Calculated properties

rutile-type iridium oxide; r2SCAN; a: 4.487 Å; lattice parameter c: 3.162 Å; calculated density: 11.70 g/cc; mean nearest-neighbour (NN) spacing: 1.958 Å; shortest bond length from Ir to its first coordination sphere: 1.958 Å; largest Ir–ligand distance in the first coordination shell: 1.994 Å [experiment: a = 4.499, c = 3.153 Å (rutile, 300 K, synchrotron powder XRD), density 11.7 g/cm³ (tetragonal, 298 K)]
GaAl3N4 (Pm), Cr on Ga's site; the study of a defect (r2SCAN, along one configuration coordinate); full width at half height of the defect luminescence band at room temperature: 0.60 eV; Huang-Rhys factor of the defect: 9.0
CoRhGe2 (Pmc21); r2SCAN; elastic constant C11: 185 GPa; elastic constant C12: 114 GPa; elastic constant C13: 120 GPa; elastic constant C22: 265 GPa; elastic constant C23: 129 GPa; elastic constant C33: 297 GPa
PdBrF (R-3m); r2SCAN+rVV10; E(VB) − E(VB−1): 0.00 eV
rhombohedral Na4Y3InO8 (#166); r2SCAN; electron density-of-states effective mass: 0.40 m_0; Nc at room temperature: 6.4e+18 per cm³; ΔE to next CB: 1.82 eV; mh: 4.6 m_0; effective hole mass for density of states calculations: 16 m_0; effective valence band density of states (300 K): 1.5e+21 per cm³
cubic Gd4IrCd (#216); r2SCAN; Gd 5d PDOS per atom integrated over occupied states: 2.2; Gd 5d-band center vs. EF (occupied states): -1.64 eV; Gd 4f PDOS per atom integrated over occupied states: 7.0; Gd 4f-band center vs. EF (occupied states): -5.39 eV; Ir 5d PDOS per atom integrated over occupied states: 8.0; Ir 5d-band center vs. EF (occupied states): -2.78 eV
Mg2Zn4S4TeSe (Cm); WC (remark: doubtful: it includes the strain energy of another functional's geometry); E_f: -0.92 eV per atom
trigonal CsNpVCl6 (#149); r2SCAN+U; μ_0M_s: 0.26 T
tetragonal Ru2NiGeSi2(110) surface (#123), 4.2 Å thick; PBEsol; near-Fermi-level density of states (DOS, window half-width ≈ 0.2 eV): 0.507 states/eV per atom
monoclinic cadmium disulfate (CdS2O7) (#14), absolute temperature 300 K; r2SCAN; lattice thermal conductivity along the b axis: 0.83 W/(m·K)
HfZrSeS5 (Pm); r2SCAN; mean atomic volume: 22.1 A^3/atom
a-Hf27Zr4.4Y2.4O66.3; r2SCAN+rVV10 (remark: a learned potential made the glass); mass density (ρ): 8.628 g/cc; tensile modulus: 146.429 GPa; mean cation coordination number: 6.378; bond length (mean): 2.121 Å; formation energy: -3.731 eV per atom
orthorhombic Cs4Fe3F10 (#64); r2SCAN+U; mean atomic volume: 19.0 A^3/atom [experiment: volume 19.10 Å³/atom (diffraction)]
rhombohedral BaBe2SnCl8 (#148); HSE06; calculated Eg: 4.79 eV
triclinic C14H6BiClN2O4 (#2); HSE06; calculated lowest direct bandgap: 3.29 eV; calculated electronic band gap Eg with SOC included: 3.19 eV; calculated lowest direct energy gap with spin–orbit effects: 3.25 eV
orthorhombic Mg8PdPt2 (#71); r2SCAN; E_f: -0.56 eV per atom
orthorhombic cesium tetrabromothallate(III) (CsTlBr4) (#19); r2SCAN+rVV10; hole effective mass along the a axis: 1.3 m_0; hole effective mass along the b axis: 12 m_0
orthorhombic MgCuAl2 (#63), neutral aluminum vacancy defect (Vac_Al), Al-rich regime; r2SCAN; ΔEf without atomic relaxation: 1.76 eV; net moment change: 0.0 Bohr magnetons
Mg3Rh2Cu (P4/mmm); r2SCAN (remark: metallic, and in good metals electrons carry most of the heat); κe (Wiedemann–Franz, 300 K): 100 W/(m·K); bulk modulus divided by modulus of rigidity: 1.92; longitudinal sound velocity vL: 5.35 km s⁻¹; shear-wave speed cs: 2.97 km s⁻¹; Debye-averaged speed of sound: 3.30 km s⁻¹; Debye temperature (ΘD): 400 K; theoretical minimum κL: 1.0 W/(m·K)
hexagonal Hf6GaBi2 (#189); PBEsol + spin-orbit coupling; Drude plasma energy: 1.9 eV; Fermi-surface rms of the electron group velocity: 0.32 ×10⁶ m/s; logarithmic moment ωln of the Eliashberg function: 11 meV; Allen–Dynes root-mean-square phonon frequency ω2: 14 meV; product λ⟨ω²⟩ of electron-phonon coupling strength and mean-square phonon energy: 30 meV²; phonon energy at which the cumulative electron-phonon coupling λ(ω) reaches half its total: 13 meV
orthorhombic cobalt(III) phosphate (CoPO4) (#33); r2SCAN+U; average electron effective mass: 15.00 m_0
hexagonal Zr4GeC2As(11-20) surface (#187), 6.7 Å thick; r2SCAN+D3(BJ); near-Fermi-level density of states (DOS, window half-width ≈ 0.2 eV): 0.514 states/eV per atom
tetragonal SrPd6As2 (#123); r2SCAN; average Bader volume per Sr atom: 18.1 Å3; average Bader volume per Pd atom: 17.2 Å3; average Bader volume per As atom: 19.6 Å3
Eu2Sc2Sn2O (I4/mmm), 151Eu Mössbauer spectrum; r2SCAN; isomer shift at Eu nuclei (EuF3 standard): -9.3 mm/s; Eu quadrupole interaction eQV_zz: 4.49 mm/s; EFG tensor eigenvalue Vzz for Eu: 3.57 ×10²¹ V/m²; η of the EFG at Eu: 0.00